DFT results

crystal & space group & system & method & remark & result & experimental value \\
\hline
YZrZn₁₇ & R3m & - & r²SCAN & - & field gradient Vzz (Y) 0.48 ×10²¹ V/m²; field gradient's asymmetry (Y) 0.00; field gradient Vzz (Zr) -0.25 ×10²¹ V/m²; field gradient's asymmetry (Zr) 0.00; quadrupole coupling size (Zr) 1.07 MHz; highest NQR line (Zr) 0.320 MHz & - \\
Sc2Tc3Ru & P63/mmc & - & r2SCAN with the coupling to phonons & - & Sommerfeld coefficient γ in r2SCAN 32.40 mJ/(mol K²) & - \\
Ho₆MnTe₂ & P-62m & - & r2SCAN+rVV10 & - & highest phonon frequency 216 cm-1; mean phonon frequency 101 cm-1; Debye temperature of the mean phonon frequency 194 K; widest phonon gap 56 cm-1; zero point energy 18.8 meV/atom; isochoric specific heat at 298 K 0.169 J/(g K) & - \\
tetragonal indium monotelluride & I4/mcm & +2.4% [001] uniaxial strain & r²SCAN & - & volume 33.7 Å³/atom & unstrained InTe (Fm-3m): volume 29.22 Å³/atom (diffraction) \\
gallium arsenide & - & - & a thermal average over PBEsol's bands (fitted to HSE06's) & - & electrons' conductivity mass on HSE06's bands 0.069 mₑ & - \\
Nb₄ZnSnC₂ & P-6m2 & 119Sn Mössbauer effect & r²SCAN & - & isomer shift against CaSnO3 or SnO2 (Sn) 1.93 mm/s; quadrupole splitting (Sn) 2.14 mm/s; field gradient Vzz (Sn) -25.9 ×10²¹ V/m²; field gradient's asymmetry (Sn) 0.00 & - \\
amorphous Sc2O3 & - & H on O's site & HSE & this method failed its lab check; a learned potential made the glass & standard deviation over sites of the transition level above valence band (+1/0) 0.14 eV; standard deviation over sites of the transition level above valence band (0/-1) 0.10 eV; standard deviation over sites of the transition level above valence band (+1/-1) 0.09 eV & - \\
PtCu₂Al & Pmm2 & - & SCAN+rVV10 & - & density of states within about 0.2 eV of the Fermi level 0.307 states/eV per atom; mean Fermi velocity 7.534 10⁵ m/s & - \\
Ga₃BAs₄ & I-42m & - & G0W0 with spin-orbit coupling & - & calculated band gap 1.64 eV & - \\
YAs/GaN (000-1) & - & - & r2SCAN with HSE06 band edges & this method failed its lab check & electron barrier 0.92 eV; hole barrier 2.24 eV & - \\
As₂SSe₂ & C2/m & at 2 GPa & vdW-DF-cx & - & hole mass (harmonic mean over directions) 0.247 m_e & - \\
Rb₃LuV₂O₈ & P-3m1 & - & r²SCAN & - & formation energy -2.79 eV/atom & - \\